First-principles data

| Compound | Symmetry | Case | measured | Functional | Remark | ω_max(Γ) [cm-1] |
|---|---|---|---|---|---|---|
| WC-type TaAs | - | ε_biax = +3% in the (0001) plane, all other strains zero | unstrained TaAs (non-centrosymmetric body-centred tetragonal, I41md): highest zone-centre phonon = 260.9 cm⁻¹ (single crystal, 300 K, polarized Raman scattering) | optB88-vdW | without LO-TO splitting | 224 |
| NdPaO4 | I41/amd, No. 141 | - | - | r²SCAN | without LO-TO splitting | 638 |
| breithauptite (NiSb) | P63/mmc | - | - | SevenNet-l3i5 (machine-learned potential) | without LO-TO splitting | 234 |
| CSi3 | P-4m2, No. 115 | - | - | PBEsol | without LO-TO splitting | 625 |
| TiTaNb2 | P4mm, No. 99 | - | - | AM05 | without LO-TO splitting | 234 |
| Tl2PdCl4 | P4/mmm | - | highest zone-centre phonon = 325.5 cm⁻¹ (powder, far-infrared absorption) | r²SCAN+rVV10 | without LO-TO splitting | 317 |
| LaZn | Pm-3m | at 4 GPa | - | PET-OMAD-S (machine-learned potential) | without LO-TO splitting | 137 |
| Mg2VN3 | Cc, No. 9 | - | - | r²SCAN | without LO-TO splitting | 855 |